We ran DFT-r2SCAN on Rb2AgNbS4 (1 0 0) (Fddd) (5.8 Å film) and found that its calculated energy band gap is 0.6 eV.
We ran optB88-vdW on SrGaB2O6 (R-3) (-0.5% biaxial strain in the (0001) plane) and found that its calculated energy band gap is 0.0 eV.
We ran DFT-HSE06 on Rb2MnGeTe4 (I-42m) and found that its calculated energy band gap is 1.4 eV.
We ran DFT-HSE06 on AgCrCl6 (C2/m) and found that its calculated energy band gap is 0.0 eV.
We ran PBEsol+DMFT on the (100) surface of Pd5Se (C2/m) (11.5 Å film) and found that its calculated energy band gap is 0.0 eV.
When Na2MgGeTe4 (I-42m) is calculated with DFT-HSE06, the calculated energy band gap is 1.0 eV.
When LiMgPdSn-type MnFeCoGe is calculated with DFT-HSE06, the calculated energy band gap is 0.0 eV. Experiment gives it a band gap of 0 eV (metallic, no gap).
We ran DFT-HSE06 on KCuZrF7 (Cmcm) and found that its calculated energy band gap is 5.0 eV.
When a film, in (10-10) orientation, of CaZnPb (about 12 Å thick, with Hg for the outermost Zn) is calculated with DFT-PBEsol, the calculated energy band gap is 0.0 eV.
We ran r2SCAN+U+rVV10 on KZnCrCl6 (P-31c) and found that its calculated energy band gap is 3.0 eV.
When La3CuO2S3 (Pnma) is calculated with DFT-PBEsol, the calculated energy band gap is 0.9 eV.
We ran r2SCANh on ScAuO2 (R-3m) and found that its calculated energy band gap is 3.0 eV.
When Ag2Au5Ga (Pbam) is calculated with DFT-HSE06, the calculated energy band gap is 0.0 eV.
We ran DFT-HSE06 on Ca2SnN2 (Cmce) and found that its calculated energy band gap is 0.0 eV.
We ran DFT-HSE06 on SrIn2GeSi (P3m1) and found that its calculated energy band gap is 0.0 eV.
When Ta7Li6 (R-3m) (on the lattice of Ta7Cu6) is calculated with DFT-PBEsol, the calculated energy band gap is 0.0 eV.
When PdCd2 (I4/mcm) (on the lattice of PdIn2) is calculated with DFT-PBEsol, the calculated energy band gap is 0.0 eV.
We ran r2SCAN+rVV10 on Rb2SiTeSeS (C2/m) and found that its calculated energy band gap is 2.5 eV.
We ran HISS on HoKSe2 (R-3m) and found that its calculated energy band gap is 3.0 eV.
We ran r2SCAN+rVV10 on Sc3Se3S (Amm2) and found that its calculated energy band gap is 0.0 eV.
We ran DFT-r2SCAN on In5CuSe6S2 (R3m) and found that its calculated energy band gap is 0.0 eV.
We ran PBE0 on AlB2P2As (Imm2) and found that its calculated energy band gap is 1.7 eV.
When Hf3SnSe7Te (P3m1) (+0.8% biaxial strain in the (0001) plane) is calculated with SG4, the calculated energy band gap is 0.0 eV.
When Mo(PO4)2 (P-3m1) is calculated with DFT-HSE06, the calculated energy band gap is 2.2 eV.
When LiBC (I4_1md) is calculated with DFT-HSE06, the calculated energy band gap is 0.0 eV.
We ran DD-r2SCANH on Cs2CdMgI2Br4 (I4/mmm) and found that its calculated energy band gap is 3.4 eV.
When In6AsP5 (P31m) (+4.5% shear strain between [11-20] and [1-100]) is calculated with r2SCANh, the calculated energy band gap is 1.3 eV.
When Ba2CdTe2F2 (P-4m2) is calculated with DFT-HSE06, the calculated energy band gap is 2.6 eV.
We ran LDA (VWN) on TiRu2RhAl2 (Cmmm) and found that its calculated energy band gap is 0.0 eV.
We ran DFT-HSE06 on KRbI2O6 (Pm) and found that its calculated energy band gap is 4.0 eV.
When Cs2Na2TiTe4 (C222) is calculated with r2SCANh, the calculated energy band gap is 2.3 eV.
We ran DFT-HSE06 on Bi2CuNbO6 (P21/c) and found that its calculated energy band gap is 2.5 eV.